Computed values

PdAu2F6 (P-1)
functional: r²SCAN+rVV10
intralayer electron effective mass: 1.2 m_0
n-type DOS effective mass: 4.2 m_0
effective density of states in the conduction band at 300 K: 2.2e+20 cm⁻³
energy difference between the first and second conduction bands: 1.28 eV
hole effective mass mp*: 7.4 m_0
in-plane mh*: 7.2 m_0

GeS2 (P21/c)
functional: HSE06+D3
volume: 26 Å³ per atom
measured: GeS2 (I-42d): volume = 22.88 Å³/atom (diffraction)

Bi2Se3 (P21/m)
functional: PET-OMat-S (machine-learned potential)
lowest zone-centre optic mode frequency (negative when imaginary): 35.47 1/cm

Mg3ZnSn3 (Cmmm)
functional: r2SCAN meta-GGA
Zn 3d orbital occupancy per atom: 10
normalized first moment of the occupied Zn 3d projected density of states about EF: -7.56 eV
Sn 5s orbital occupancy per atom: 1.7
normalized first moment of the occupied Sn 5s projected density of states about EF: -7.23 eV
Sn 5p orbital occupancy per atom: 3.3
normalized first moment of the occupied Sn 5p projected density of states about EF: -2.87 eV

HgPt2S3 (P-3m1)
functional: HSE06 hybrid DFT
computed band gap: 0.0 eV

Y2Ni2Se (R-3m)
functional: r2SCAN meta-GGA
G: 36.3 GPa
elastic modulus: 96.3 GPa
Poisson's ratio (μ): 0.33
density: 6.13 g cm⁻³
bulk modulus: 91.6 GPa
universal anisotropy factor AU: 0.37

MgBe2Zn2S5 (R3m), -3% biaxial strain in the (10-10) plane
functional: HSE06 hybrid DFT
volume: 17 Å³ per atom

CuMo2SbO8 (C2/c), at 300 K
functional: r2SCAN meta-GGA
frequency ω at which the normalized cumulative κL reaches 50%: 65 1/cm
frequency ω at which the normalized cumulative κL reaches 90%: 416 1/cm

BePo (P63mc), (11-20) slab
functional: r2SCAN meta-GGA
surface energy: 0.3 J m⁻²

Y2Co3Sn5 (Cmc21)
functional: r2SCAN meta-GGA
Sn 5p orbital occupancy per atom: 2.8
normalized first moment of the occupied Sn 5p projected density of states about EF: -3.18 eV

Ti2Mo5 (R-3m), (0001) slab, 6.4 Å film
functional: r2SCAN meta-GGA
computed band gap: 0.0 eV

Cu4GaGe (Imma)
functional: r2SCAN meta-GGA
mean Bader atomic volume of copper: 12.1 Å^3
mean Bader atomic volume of gallium: 13.5 Å^3
mean Bader atomic volume of germanium: 15.3 Å^3

monoclinic ZnV2O6(10-1)/rhombohedral ZnCO3(10-14) junction
functional: r²SCAN+rVV10
W_sep: 0.62 J m⁻²
minimum distance across the interface d_min: 2.04 Å
interface dipole Δ: 0.27 eV

BiZrRuO6 (P312)
functional: r2SCAN meta-GGA
remark: without scattering by spins
lattice thermal conductivity along the a axis at 300 K from the Boltzmann transport equation with r2SCAN: 2.13 W/m·K
κph(300 K) parallel to b from the Peierls–Boltzmann equation at the r²SCAN level: 2.13 W/m·K
r2SCAN BTE lattice thermal conductivity along c at 300 K: 1.95 W/m·K
average LTC at 300 K excluding isotope scattering, from r2SCAN Boltzmann transport calculations: 2.08 W/m·K
r2SCAN-BTE phonon thermal conductivity at 300 K, maximised over all directions: 2.13 W/m·K

IrAuSn2 (P-3m1)
functional: r2SCAN meta-GGA
unscreened Drude plasma frequency ħω_p: 6.53 eV
lowest bare plasma energy over all polarisations: 4.43 eV
lowest plasmon frequency: 14.54 eV
quasi-static Q_LSPR (−ε1/ε2) at 633 nm: 0.25
absorptance averaged over the solar spectrum in the opaque limit: 38 %
visible light transmittance of a 10 nm film: 27 %

AgAlSiS4 (I-4)
functional: r2SCAN meta-GGA
computed band gap: 3.4 eV